First-principles data

Task: estimate the r²SCAN result for monoclinic TcLi$_{4}$H$_{6}$ in C2/c.
Answer: magnetic moment 0.09 μB/atom

Q: What does r²SCAN+U give for triclinic WFeMn$_{2}$O$_{6}$ in P1?
A: The magnetic moment is 0.00 μB/atom.

Task: estimate the r²SCAN+U result for monoclinic V$_{6}$MgO$_{15}$ in Cm.
Answer: magnetic moment 0.09 μB/atom

Q: What does r²SCAN give for monoclinic W$_{3}$Zr$_{2}$B$_{3}$ in P2$_{1}$/m?
A: The magnetic moment is 0.00 μB/atom.

Q: What does r²SCAN+U+rVV10 give for trigonal ordered Cs$_{1.5}$K$_{0.5}$MnCl$_{4}$ in P$\bar{3}$m1?
A: The magnetic moment is 0.00 μB/atom.

Q: What does r²SCAN give for tetragonal RhSrSi in P4/nmm?
A: The magnetic moment is 0.00 μB/atom.

Task: estimate the r²SCAN result for monoclinic Pd$_{6}$MnV$_{2}$ in C2/m.
Answer: magnetic moment 0.00 μB/atom

Q: What does BEEF-vdW give for monoclinic Ni$_{2}$Pt$_{2}$CoMn in P2/m?
A: The magnetic moment is 1.21 μB/atom.

Task: estimate the DFT-LDA result for orthorhombic NiPb$_{2}$N$_{2}$ in Fmmm.
Answer: magnetic moment 0.00 μB/atom

Q: What does r²SCAN+U+rVV10 give for trigonal CrInPbCl$_{6}$ in P312?
A: The magnetic moment is 0.00 μB/atom.

Task: estimate the GGA-PBEsol result for hexagonal GaY$_{6}$Si$_{2}$ in P$\bar{6}$2m.
Answer: magnetic moment 0.00 μB/atom

Experimentally, Mn2CoGa (F-43m) has a net moment of 0.512 μB/atom (at 2 K, by magnetometry, on a single crystal).
Task: estimate the DFT-LDA result for Mn2CoGa in P4mm (on the lattice of Mn2CoAl).
Answer: magnetic moment 1.63 μB/atom

Q: What does HSE give for TiSn2O6 in P42/mnm?
A: The magnetic moment is 0.00 μB/atom.

Q: What does r²SCANh give for tetragonal SnAlCuSe$_{4}$ in I$\bar{4}$?
A: The magnetic moment is 0.00 μB/atom.

Task: estimate the r²SCAN+rVV10 result for AgZn2FeTe4 in I-42m.
Answer: magnetic moment 0.00 μB/atom

Task: estimate the GGA-PBEsol result for rhombohedral CrVW$_{3}$N$_{5}$ in R3m (at 4.5 gigapascals) (remark: not the ground state).
Answer: magnetic moment 0.28 μB/atom